Calculated properties

the cubic CaS(100)/orthorhombic Ca2Ge(001) heterojunction was studied in r2SCAN+rVV10 with HSE06 band edges, where its valence offset (film less substrate) equals -2.98 eV and its conduction offset (film less substrate) equals -0.280 eV.

Within HSE06 hybrid DFT, GaPaMoO6 (P42nm) is found to have a calculated least direct gap of 1.70 eV, a calculated band gap with spin-orbit coupling of 1.68 eV and a calculated least direct gap with spin-orbit coupling of 1.68 eV.

the (110) orthorhombic manganese metasilicate surface (Pbcn) (O-terminated, with Mn beneath) was studied in r2SCAN+U, where its surface energy equals 0.87 J/m2.

Within r2SCAN meta-GGA, hexagonal iron germanide (under biaxial strain of +1.5% in the (10-10) plane) is found to have a magnetic moment of 1.14 μB/atom. In the lab, FeGe (P213) shows a net moment of 0.5 μB/atom (on a bulk sample).

BaCd2O3 (Pmmn) was studied in r2SCAN meta-GGA, where its energy above hull equals 18 meV/atom, its cohesive energy equals 3.89 eV/atom and its density equals 7.07 g/cm³.

Holes in cubic LaPdBi (F-43m) was studied in HSE06 + SOC, where its Seebeck coefficient at 900 K (doping 1e+18 per cm³) equals -2 μV/K, its Seebeck coefficient at 900 K (doping 1e+19 per cm³) equals 44 μV/K and its Seebeck coefficient at 900 K (doping 1e+20 per cm³) equals 130 μV/K.

Within evGW0, Hg(C5H3N6)2·2H2O (P21/c) is found to have a calculated band gap of 5.88 eV.

cubic NiIrCuGe (F-43m) was studied in HSE06 hybrid DFT, where its calculated band gap equals 0.00 eV.

Within GGA-PBEsol, cubic Nb2MoRu (Fm-3m) is found to have a density of states within about 0.2 eV of the Fermi level of 0.524 states/eV per atom, a mean Fermi velocity of 3.640 10⁵ m/s, a shear modulus (Hill average) of 109.7 GPa, a Young's modulus (Hill average) of 286.9 GPa, an elastic constant C11 of 457.5 GPa and an elastic constant C12 of 144.5 GPa.

Within r2SCAN+rVV10, NbPtSe5 (Cmcm) is found to have a volume of 22.7 Å³/atom.

monoclinic LiSr2OsN4 (P2_1/m) was studied in r2SCAN meta-GGA, where its field gradient Vzz (Li) equals 0.059 ×10²¹ V/m², its quadrupole coupling size (Li) equals 0.057 MHz and its highest NQR line (Li) equals 0.029 MHz.

Within GGA-PBEsol, orthorhombic Fr8Pd4Bi3Sb (Imm2) is found to have a volume of 42.3 Å³/atom.

Within r2SCAN+U, columbite-type NiV2O6 (Pbcn) is found to have a rms displacement along one axis at 0 K (Ni) of 0.039 Å, a rms displacement along one axis at 0 K (V) of 0.037 Å and a rms displacement along one axis at 0 K (O) of 0.053 Å.

Hf3C2O (C2/m) was studied in GGA-PBEsol, where its shear modulus equals 159 GPa and its Young's modulus equals 389 GPa.

the (110) tetragonal Cu2InBSe4 surface (I-4) (Se-terminated, with CuIn beneath, from the bulk band edges) was studied in HSE06 hybrid DFT, where its surface ionization energy equals 5.61 eV.

Within GGA-PBEsol, MgVRh2 (P4/mmm) is found to have a formation energy of -0.44 eV/atom.

Within r2SCAN meta-GGA, tetragonal BaPd2AuP (P4/nmm) (remark: elastically unstable) is found to have a density of 9.29 g/cm³.

orthorhombic Sr2Al3Ge (Pmm2) was studied in r2SCAN meta-GGA, where its calculated band gap equals 0.00 eV.

Within rVV10, La2IrNi (R3m) is found to have a lowest optical phonon at the zone centre (negative if imaginary) of 58.25 cm⁻¹.

Within r2SCAN+rVV10 and r2SCAN, orthorhombic Al2Te5 (Cmc2_1) is found to have an electron Frohlich coupling of 1.05, an electron polaron binding of 17 meV and a mean longitudinal polar phonon of 15 meV.

Within r2SCAN meta-GGA, Sb on Ge's site in amorphous GeO2 (mean over sites, Fermi level at the valence band's top, against rhombohedral Sb and Ge) (remark: the same calculation in HSE06 failed its lab check; a learned potential made the glass) is found to have a formation energy (charge +1) of 0.03 eV, a formation energy (charge 0) of 2.32 eV and a formation energy (charge -1) of 4.59 eV.

Within r2SCAN meta-GGA, A-type yttrium oxide is found to have an electrons per atom (filled shells, Y 4d) of 1.2, a band centre from the valence band top (filled shells, Y 4d) of -2.35 eV, an electrons per atom (filled shells, O 2p) of 4.9 and a band centre from the valence band top (filled shells, O 2p) of -1.71 eV.

Within GGA-PBEsol, rhombohedral LaPtCu2 (R3m) is found to have a volume of 18.9 Å³/atom.

Within HSEsol, orthorhombic CaLaPdZn2 (Imm2) (under biaxial strain of +2.4% in the (100) plane) is found to have a density of states within about 0.2 eV of the Fermi level of 0.597 states/eV per atom, an energy relative to the unstrained cell of 7.396 meV/atom and a mean in-plane stress, positive in tension of 2.054 GPa.